Calculated properties

[HSE12] InGa3AlP5 (0 1 0) in #8, 3.9-Å-thick slab: surface electron affinity = 3.37 eV
[r²SCAN shifted to the HSE06 gap] Rb2Sr2WO6 in C2/m: onset of direct absorption at 1 per μm = 5.14 eV, calculated onset above band gap = 0.46 eV, onset of direct absorption at 10 per μm = 5.29 eV, direct absorption at 589 nm = 0.00 per μm, efficiency of an ideal solar cell 0.5 μm thick by direct absorption = 0.0 %
[r²SCAN] Ni4AuAl3 in #123: lattice constant a = 3.908 Å, lattice constant c = 6.431 Å
[r²SCAN shifted to the HSE06 gap] Na2Pb(CO3)2 in #148: refractive index at long wavelengths = 1.73, electronic permittivity = 3.00, refractive index at 589 nm = 1.77, birefringence at long wavelengths = 0.143, birefringence at 589 nm = 0.158, Abbe number = 32
[r²SCAN] yttrium gallium garnet (Y3Ga5O12): volume = 11.6 Å³ per atom [observed: volume = 11.55 Å³/atom (diffraction)]
[r²SCAN] La2SnO2S3 in #62, temperature: 300 K: lattice thermal conductivity = 2.0 W/(m K), isotopically pure lattice thermal conductivity = 2.1 W/(m K), lattice thermal conductivity in 100 nm grains = 1.6 W/(m K), lattice thermal diffusivity = 1.1 mm²/s, isochoric heat capacity = 1.78 MJ/(m³ K), heat capacity weighted anharmonic linewidth percent of frequency = 4.5
[r²SCAN] Mg2PdSn in #194: states at the Fermi level = 0.21 per eV per atom
[r²SCAN] HfCu in P4/nmm: electrons per atom (filled shells, Hf 5d) = 3.2, band centre from the Fermi level (filled shells, Hf 5d) = -1.93 eV, electrons per atom (filled shells, Cu 3d) = 9.7, band centre from the Fermi level (filled shells, Cu 3d) = -3.49 eV
[Boltzmann equation in the hybrid HSE06, with K's mass set to 1] KPt4O8 in C2/m, temperature: 300, mass of: K, mass: 1.0 (remark: without scattering by spins): lattice thermal conductivity along b at 300 K by the Boltzmann equation in HSE06, with one element's mass changed = 83.60 W/(m K), lattice thermal conductivity along c at 300 K by the Boltzmann equation in HSE06, with one element's mass changed = 17.48 W/(m K)
[r²SCAN] YMg4Ag in #189: width of hyperbolic range = 0.00 eV, mean interband ε2 from 800 to 2500 nm = 44
[r²SCAN+DMFT at 600 K with a fixed double counting] Ta2Fe4AlSi in #123, double counting: fixed, bands: r2scan, kelvin: 600: magnetic ions' share of the states at the poorer edge of the gap by DMFT, taken as 0 if there is no gap or a wide band sets it = 0.00 %
[r²SCAN] LaAg2Au4 in #139 (remark: metallic, and in good metals electrons carry most of the heat): electronic thermal conductivity by Wiedemann Franz at 300 K = 28 W/(m K), bulk over shear modulus = 4.22, longitudinal sound speed = 3.24 km/s, transverse sound speed = 1.38 km/s, mean sound speed = 1.56 km/s, Debye temperature = 170 K, minimum lattice thermal conductivity = 0.45 W/(m K)